When LiAgO [I4/mmm, tetragonal] is calculated with r2SCAN+rVV10, the calculated E_gap is 1.5 eV.

We ran r2SCAN on Al2Ga4P2As3Sb [Cm, monoclinic] and found that its conduction-band effective mass is 0.16 m_0.

In experiments on TlInS2 (layered, C2/c), the smallest direct gap is 2.58 eV (10 K, absorption and reflection spectroscopy). When TlInS2 [I4/mcm] is calculated with r2SCAN, the calculated min. direct gap is 1.062 eV.

We ran r2SCAN+U on Ni4TeO8 [C2/m, monoclinic] and found that its formation enthalpy is -1.0 eV per atom.

When MgTe [F-43m] is calculated with PET-OMAD-S (machine-learned potential), the Poisson's ratio (Voigt–Reuss–Hill average) is 0.396, the longitudinal sound speed in the polycrystalline material is 3.721 km s⁻¹, the transverse acoustic velocity vT in polycrystalline form is 1.544 km s⁻¹ and the Debye temperature (elastic) is 161.5 K.

We ran r2SCANh on LaCuS2 [P21/c] and found that its formation enthalpy is -1.8 eV per atom.

We ran r2SCAN+U on MnFeF4 [P2/m, monoclinic] and found that its magnetic moment is 0.8 μ_B/atom.

When InN (P63mc) is measured, the band gap is 0.7 eV (300 K, direct). We ran HSE06+D3(BJ) on wurtzite InN and found that its calculated E_gap is 0.8 eV.

When KAsBr6 [R-3] is calculated with r2SCAN+rVV10, the lowest optical phonon frequency is 27 cm^-1, the ω_max(Γ) with LO–TO splitting is 232 cm^-1 and the in-phase vibration frequency of K and its periodic replicas is 92 cm^-1.

We ran r2SCAN+U on Cs2Tl2V3F13 [P4/mmm] and found that its mean atomic volume is 17 Å^3/atom.

We ran PET-MAD-S 1.6 (machine-learned potential) on alpha-Ti ((0001)-plane biaxial strain: -1.6%) and found that its softest optical mode frequency at q = 0 (negative if unstable) is 121.7 cm^-1.

We ran r2SCAN on SrO [P-6m2, hexagonal] and found that its maximum thickness-mode coupling k_t² for longitudinal bulk acoustic waves is 0.0 %, its largest d33 over all crystal orientations is 0.2 pC/N, its largest e33 over all crystal orientations is 0.02 C m⁻², its highest longitudinal piezoelectric g constant is 1.6 mV m/N, its hydrostatic piezoelectric strain constant is 0.0 pC/N and its maximum shear piezoelectric coefficient is 0.3 pC/N.

When Li4Sr3V2N6 [C2/m, monoclinic] is calculated with r2SCAN+rVV10, the density ρ is 4.05 g/cm^3, the E_compound − E_competing phases is 91 meV per atom and the cohesive energy of the solid is 4.44 eV per atom.

We ran r2SCAN on B2 CoAl [Pm-3m] (-2% uniaxial strain along [001]) and found that its density of states N(E) averaged over approximately EF ± 0.2 eV is 0.358 states/eV per atom, its ħω_p (directional average) is 3.839 eV, its Drude ħω_p (ab-plane component) is 3.872 eV, its Drude ħω_p (c-axis component) is 3.773 eV, its direction-averaged ρλ is 19.24 10⁻¹⁶ Ω m² and its basal-plane ρλ is 18.26 10⁻¹⁶ Ω m².

When NaLiGeS3 [Cc, monoclinic] is calculated with r2SCAN+rVV10, the mean atomic volume is 22 Å^3/atom.

We ran r2SCAN on SnWO5 [Cm, monoclinic] ((001)-plane biaxial strain: +0.75%) and found that its a-axis lattice constant is 12.62 Å, its b-axis length is 7.213 Å, its lattice parameter c is 7.124 Å, its density ρ is 7.046 g/cm^3, its nearest-neighbor distance averaged over all atoms is 1.906 Å and its min. Sn–1NN distance is 1.912 Å.